Simulation summary

[r2SCAN meta-GGA] PdGaCrO6 (P4_2nm), at T = 300 K: lattice thermal conductivity = 17 W/(m K), isotopically pure lattice thermal conductivity = 17 W/(m K), lattice thermal conductivity in 100 nm grains = 9.5 W/(m K), lattice thermal diffusivity = 5.7 mm²/s, isochoric heat capacity = 3.01 MJ/(m³ K), heat capacity weighted anharmonic linewidth percent of frequency = 1.4
[r2SCAN meta-GGA] AgCu2VSe4 (P-42m), at T = 300 K: lattice thermal conductivity (a) = 4.0 W/(m K), lattice thermal conductivity (b) = 4.0 W/(m K), lattice thermal conductivity (c) = 2.7 W/(m K)
[r2SCAN meta-GGA] Sr2Pt3O9 (I23), at T = 300 K (remark: metallic, and in good metals electrons carry most of the heat; the lattice part leaves out scattering by electrons, so may be too high): lattice thermal conductivity = 5.2 W/(m K), isotopically pure lattice thermal conductivity = 5.2 W/(m K), lattice thermal conductivity in 100 nm grains = 3.2 W/(m K), lattice thermal diffusivity = 2.4 mm²/s, isochoric heat capacity = 2.21 MJ/(m³ K), heat capacity weighted anharmonic linewidth percent of frequency = 1.1
[r2SCAN+rVV10] CoV2S6 (C2/m), at T = 600 K (remark: metallic, and in good metals electrons carry most of the heat; the lattice part leaves out scattering by electrons, so may be too high): lattice thermal conductivity (a) = 1.7 W/(m K), lattice thermal conductivity (b) = 13 W/(m K), lattice thermal conductivity (c) = 7.6 W/(m K)
[r2SCAN+U] NiAu2F8 (P2_1/c), at T = 600 K: lattice thermal conductivity (a) = 1.5 W/(m K), lattice thermal conductivity (b) = 0.55 W/(m K), lattice thermal conductivity (c) = 1.2 W/(m K)
[r2SCAN meta-GGA] MgZn4O5 (P3m1), at T = 300 K: lattice thermal conductivity (a) = 36 W/(m K), lattice thermal conductivity (b) = 36 W/(m K), lattice thermal conductivity (c) = 19 W/(m K)
[r2SCAN meta-GGA] Ca2Pb (Pnma), at T = 600 K: lattice thermal conductivity (a) = 0.57 W/(m K), lattice thermal conductivity (b) = 0.79 W/(m K), lattice thermal conductivity (c) = 0.64 W/(m K)
[r2SCAN meta-GGA] Zn4SeS3 (R3m), at T = 300 K: lattice thermal conductivity (a) = 19 W/(m K), lattice thermal conductivity (b) = 19 W/(m K), lattice thermal conductivity (c) = 17 W/(m K)
[r2SCAN meta-GGA] NaBa3BiO6 (R-3c), at T = 600 K: lattice thermal conductivity = 1.7 W/(m K), isotopically pure lattice thermal conductivity = 1.7 W/(m K), lattice thermal conductivity in 100 nm grains = 1.4 W/(m K), lattice thermal diffusivity = 0.74 mm²/s, isochoric heat capacity = 2.31 MJ/(m³ K), heat capacity weighted anharmonic linewidth percent of frequency = 6.5
[r2SCAN meta-GGA] SrRuVO6 (P3), at 600 K: lattice thermal conductivity (a) = 2.8 W/(m K), lattice thermal conductivity (b) = 2.8 W/(m K), lattice thermal conductivity (c) = 1.6 W/(m K)
[r2SCAN meta-GGA] BaPdWO6 (P312), at T = 600 K: lattice thermal conductivity = 2.0 W/(m K), isotopically pure lattice thermal conductivity = 2.0 W/(m K), lattice thermal conductivity in 100 nm grains = 1.7 W/(m K), lattice thermal diffusivity = 0.80 mm²/s, isochoric heat capacity = 2.52 MJ/(m³ K), heat capacity weighted anharmonic linewidth percent of frequency = 3.7
[r2SCAN+rVV10] Fe4TeSe3 (Amm2), at 300 K: lattice thermal conductivity (a) = 7.3 W/(m K), lattice thermal conductivity (b) = 5.8 W/(m K), lattice thermal conductivity (c) = 1.6 W/(m K)
[r2SCAN meta-GGA] hexagonal-diamond Ge (P6_3/mmc), at T = 300 K: lattice thermal conductivity (a) = 52 W/(m K), lattice thermal conductivity (b) = 52 W/(m K), lattice thermal conductivity (c) = 45 W/(m K); vs experimental value: Ge (Fd-3m): thermal conductivity 60 W/(m K) (bulk); Ge (diamond, Fd-3m): thermal conductivity 59.9 W/(m K) (300 K)
[r2SCAN meta-GGA] BiTa7O19 (P-6c2), at T = 300 K: lattice thermal conductivity (a) = 1.3 W/(m K), lattice thermal conductivity (b) = 1.3 W/(m K)
[r2SCAN+rVV10] defect chalcopyrite CdAl2Te4, at T = 300 K: lattice thermal conductivity (a) = 3.5 W/(m K), lattice thermal conductivity (b) = 3.5 W/(m K), lattice thermal conductivity (c) = 3.8 W/(m K)
[r2SCAN+U] Cr2ReO6 (P42/mnm), at 300 K: lattice thermal conductivity = 39 W/(m K), isotopically pure lattice thermal conductivity = 39 W/(m K), lattice thermal conductivity in 100 nm grains = 16 W/(m K), lattice thermal diffusivity = 14 mm²/s, isochoric heat capacity = 2.85 MJ/(m³ K), heat capacity weighted anharmonic linewidth percent of frequency = 0.61
[r2SCAN+U] TmCrTeO6 (P-31c), at T = 600 K: lattice thermal conductivity (a) = 6.5 W/(m K), lattice thermal conductivity (b) = 6.5 W/(m K), lattice thermal conductivity (c) = 5.5 W/(m K)
[r2SCAN+rVV10] BaCaMgSbAs (Cmc2_1), at T = 600 K: lattice thermal conductivity (a) = 1.2 W/(m K), lattice thermal conductivity (b) = 0.86 W/(m K), lattice thermal conductivity (c) = 1.2 W/(m K)
[r2SCAN meta-GGA] Ca3RhO6 (R-3), at T = 300 K: lattice thermal conductivity = 7.1 W/(m K), isotopically pure lattice thermal conductivity = 7.1 W/(m K), lattice thermal conductivity in 100 nm grains = 4.3 W/(m K), lattice thermal diffusivity = 2.9 mm²/s, isochoric heat capacity = 2.40 MJ/(m³ K), heat capacity weighted anharmonic linewidth percent of frequency = 1.8
[r2SCAN meta-GGA] CaMg2CrN4 (Pmn2_1), at T = 300 K: lattice thermal conductivity = 11 W/(m K), isotopically pure lattice thermal conductivity = 11 W/(m K), lattice thermal conductivity in 100 nm grains = 6.0 W/(m K), lattice thermal diffusivity = 4.6 mm²/s, isochoric heat capacity = 2.27 MJ/(m³ K), heat capacity weighted anharmonic linewidth percent of frequency = 1.3
[r2SCAN+U] gamma-Ni2SiO4, at T = 300 K: lattice thermal conductivity = 28 W/(m K), isotopically pure lattice thermal conductivity = 29 W/(m K), lattice thermal conductivity in 100 nm grains = 13 W/(m K), lattice thermal diffusivity = 9.2 mm²/s, isochoric heat capacity = 3.08 MJ/(m³ K), heat capacity weighted anharmonic linewidth percent of frequency = 0.97
[r2SCAN meta-GGA] GdRuO4 (P-1), at T = 300 K: lattice thermal conductivity = 3.7 W/(m K), isotopically pure lattice thermal conductivity = 3.7 W/(m K), lattice thermal conductivity in 100 nm grains = 2.7 W/(m K), lattice thermal diffusivity = 1.4 mm²/s, isochoric heat capacity = 2.63 MJ/(m³ K), heat capacity weighted anharmonic linewidth percent of frequency = 2.2
[r2SCAN+U] Mn2Si(P2O7)2 (C2/c), at 600 K: lattice thermal conductivity = 1.6 W/(m K), isotopically pure lattice thermal conductivity = 1.6 W/(m K), lattice thermal conductivity in 100 nm grains = 1.5 W/(m K), lattice thermal diffusivity = 0.56 mm²/s, isochoric heat capacity = 2.81 MJ/(m³ K), heat capacity weighted anharmonic linewidth percent of frequency = 5.8
[r2SCAN+U] MnScO3 (P63cm), at 600 K: lattice thermal conductivity = 4.6 W/(m K), isotopically pure lattice thermal conductivity = 4.6 W/(m K), lattice thermal conductivity in 100 nm grains = 3.8 W/(m K), lattice thermal diffusivity = 1.3 mm²/s, isochoric heat capacity = 3.48 MJ/(m³ K), heat capacity weighted anharmonic linewidth percent of frequency = 4.4
[r2SCAN meta-GGA] rutile GeO2, at T = 300 K: lattice thermal conductivity (a) = 39 W/(m K), lattice thermal conductivity (b) = 39 W/(m K), lattice thermal conductivity (c) = 62 W/(m K); vs experimental value: GeO2 (P42/mnm): thermal conductivity 52.9 W/(m K) (film, 1100 nm, along c, 300 K, time-domain thermoreflectance)
[r2SCAN meta-GGA] CuFe2Rh3S8 (R3m), at T = 300 K: lattice thermal conductivity (a) = 11 W/(m K), lattice thermal conductivity (b) = 11 W/(m K), lattice thermal conductivity (c) = 7.7 W/(m K)
[r2SCAN+U] HfVSi2O7 (C2), at T = 300 K: lattice thermal conductivity (a) = 6.5 W/(m K), lattice thermal conductivity (b) = 7.7 W/(m K), lattice thermal conductivity (c) = 7.8 W/(m K)
[r2SCAN meta-GGA] Al5C3N (P6_3mc), at T = 600 K: lattice thermal conductivity = 11 W/(m K), isotopically pure lattice thermal conductivity = 12 W/(m K), lattice thermal conductivity in 100 nm grains = 9.0 W/(m K), lattice thermal diffusivity = 3.6 mm²/s, isochoric heat capacity = 3.23 MJ/(m³ K), heat capacity weighted anharmonic linewidth percent of frequency = 2.1
[r2SCAN meta-GGA] Zn2GeSiAs4 (I-4), at 600 K: lattice thermal conductivity = 8.8 W/(m K), isotopically pure lattice thermal conductivity = 8.9 W/(m K), lattice thermal conductivity in 100 nm grains = 4.4 W/(m K), lattice thermal diffusivity = 4.8 mm²/s, isochoric heat capacity = 1.84 MJ/(m³ K), heat capacity weighted anharmonic linewidth percent of frequency = 1.4
[r2SCAN meta-GGA] YbClF (P4/nmm), at T = 300 K: lattice thermal conductivity (a) = 3.5 W/(m K), lattice thermal conductivity (b) = 3.5 W/(m K), lattice thermal conductivity (c) = 1.5 W/(m K)
[r2SCAN meta-GGA] Ba2Mg2CuP3 (P6_3/mmc), at T = 600 K: lattice thermal conductivity (a) = 1.5 W/(m K), lattice thermal conductivity (b) = 1.5 W/(m K), lattice thermal conductivity (c) = 1.2 W/(m K)
[r2SCAN+U] Cr2(PO4)(P2O7) (C2/c), at T = 600 K: lattice thermal conductivity (a) = 2.6 W/(m K), lattice thermal conductivity (b) = 2.4 W/(m K), lattice thermal conductivity (c) = 3.3 W/(m K)